CaCd2Cu9, thin film exposing the (100) face, ca. 8 Å thick
functional: HSE06
remark: doubtful
DOS within ~0.2 eV of EF: 0.276 states/eV per atom

tetragonal AlCuGeS4 (I-4)
functional: r2SCAN
energy above the hull (EAH): 3 meV atom⁻¹
cohesive energy of the solid: 4.04 eV per atom
D_calc: 3.44 g/cm^3
measured: AlCuGeS4 (tetragonal): density = 3.4 g/cm³ (calculated from lattice parameters, X-ray)

monoclinic GdO9Ta3 (P21/m)
functional: r2SCAN
D_calc: 8.58 g/cm^3
energy relative to competing phases: -1 meV atom⁻¹
cohesive energy of the solid: 7.41 eV per atom

hexagonal B6Nb2Sc (P6/mmm)
functional: r2SCAN
G: 236 GPa
Young's modulus of elasticity: 546 GPa
Poisson's ratio ν: 0.16
D_calc: 5.83 g/cm^3
bulk modulus B: 263 GPa
universal elastic anisotropy index: 0.18

a-Si4N2O5, N-on-O antisite, average over sites, Fermi level at the valence band maximum, referenced to the N2 and O2 molecules
functional: HSE06
remark: this method failed its lab check in oxides; a learned potential made the glass; HSE06 spreads holes too much in silica
formation energy of the +1 charge state: 5.02 eV
formation energy of the 0 charge state: 5.31 eV
formation energy of the -1 charge state: 7.22 eV

rhombohedral SnTe2 (R-3m)
functional: r²SCAN+rVV10
Fermi-level density of states: 0.31 per eV per atom

ScZrTe4 (P2/m)
functional: r²SCAN+rVV10
ωp: 3.28 eV
r.m.s. Fermi speed: 5.99 ×10⁵ m/s
figure of merit ρ0λ: 28.9 ×10⁻¹⁶ Ω m²
lowest plasma frequency ωp: 2.62 eV
maximum Drude plasma frequency: 3.59 eV
ρ0λ along the best axis: 24.3 ×10⁻¹⁶ Ω m²

tetragonal GeN4SnZn2 (I-42m), temperature: 300
functional: r²SCAN+rVV10
κph ∥ c (300 K, BTE, r2SCAN): 48.07 W/m-K
isotope effect P = κ_pure/κ_nat − 1 on the lattice thermal conductivity at room temperature in vdW-corrected r2SCAN: 12.5 %

monoclinic C4H6O7Sr (P21)
functional: r²SCAN+rVV10
formation enthalpy: -1.23 eV per atom

orthorhombic AlMg6Y (Amm2)
functional: r2SCAN
ωp: 4.63 eV
r.m.s. Fermi speed: 6.09 ×10⁵ m/s
figure of merit ρ0λ: 14.9 ×10⁻¹⁶ Ω m²
lowest plasma frequency ωp: 4.33 eV
maximum Drude plasma frequency: 4.97 eV
ρ0λ along the best axis: 13.9 ×10⁻¹⁶ Ω m²

tetragonal Ir2MgW (P4/mmm)
functional: r2SCAN
ħω_p (intraband, unscreened): 6.89 eV
minimum unscreened plasma energy over polarizations: 6.65 eV
localised surface plasmon Q factor (−ε1/ε2) for 633 nm light: 0.06
αs (opaque sample): 38 %
visible transmittance T_vis at a film thickness of 10 nm: 18 %
hyperbolic bandwidth: 0.00 eV

YScO3 (P63cm), Y vacancy, site 4b at 1/3 2/3 0.04
functional: r²SCAN with HSE06 band edges
full width at half maximum of the emission band at room temperature for electron capture at charge -2: 0.68 eV

C12H8N6O2S (C2/c)
functional: r²SCAN+rVV10
effective mass of electrons: 2.50 m₀

tetragonal perovskite NO2SrTa
functional: r²SCAN + SOC
remark: The undoped crystal's own electrons and holes change the coefficient by 10 μV/K or more up to 10¹⁸ per cm³ at 900 K, and the second set's often at heavier doping and lower temperature too. Those values hang on the gap, and on giving electrons and holes the same relaxation time. r2SCAN usually makes a gap too narrow. HSE06 gives these bands a gap of 1.94 eV
intrinsic thermopower at 600 K: 94 μV K⁻¹
intrinsic thermopower at 900 K: 25 μV K⁻¹

RbAg2VO4 (I-42m)
functional: r2SCAN
ΔE(VB1–VB2): 0.57 eV

monoclinic LiMoO4Rb (Cc), Ni substituting for Li, Δμ at the growth limit of lowest defect ΔHf
functional: r²SCAN with HSE06 band edges
formation energy with the Fermi level at midgap: 0.57 eV

triclinic O10Sn4Ti(012) surface (P-1), terminated by 5 O over 5 Sn, from the bulk band edges
functional: r2SCAN
surface ionisation energy: 8.37 eV

rhombohedral B12Ta5 (R-3m)
functional: r2SCAN
r2SCAN resistivity of a square wire of width 8 nm at room temperature: 34.6 μΩ cm

orthorhombic Ga5Rh6Si (Immm)
functional: r2SCAN
n(Si 3p) per atom summed over filled states: 2.5
Si 3p-band center vs. EF (occupied states): -5.25 eV

orthorhombic Co3CuY4 (Pmm2)
functional: r2SCAN
n(Y 4d) per atom summed over filled states: 2.1
Y 4d-band center vs. EF (occupied states): -1.80 eV
n(Co 3d) per atom summed over filled states: 7.9
Co 3d-band center vs. EF (occupied states): -2.03 eV
n(Cu 3d) per atom summed over filled states: 9.7
Cu 3d-band center vs. EF (occupied states): -3.54 eV

2H-NiO3Sr
functional: r2SCAN
energy above the hull (EAH): 17 meV atom⁻¹
cohesive energy of the solid: 4.93 eV per atom
D_calc: 5.44 g/cm^3

trigonal B4CaNi6 (P-3m1)
functional: r2SCAN
ωp: 3.26 eV
r.m.s. Fermi speed: 3.07 ×10⁵ m/s
figure of merit ρ0λ: 14.8 ×10⁻¹⁶ Ω m²
lowest plasma frequency ωp: 3.00 eV
maximum Drude plasma frequency: 3.38 eV
ρ0λ along the best axis: 13.9 ×10⁻¹⁶ Ω m²

monoclinic AgAsCl6Na (C2)
functional: PBEsol
lowest optical phonon frequency at Γ (imaginary shown as negative): 39.21 cm-1

rhombohedral Lu2O3 (R-3c)
functional: r2SCAN
G: 76.0 GPa
Young's modulus of elasticity: 198 GPa
Poisson's ratio ν: 0.30
D_calc: 9.72 g/cm^3
bulk modulus B: 162 GPa
universal elastic anisotropy index: 0.15
measured: Lu2O3 (Ia-3): Young's modulus = 204 GPa, Poisson's ratio = 0.287 (polycrystal, 95.7% dense, 293 K, sonic resonance), bulk modulus = 139 GPa (293 K); Lu2O3 (Mn2O3 type, Ia-3): shear modulus = 69.31 GPa (polycrystal, 293 K, 96% dense, resonance); Lu2O3 (cubic, Ia-3): density = 9.41 g/cm³ (298 K)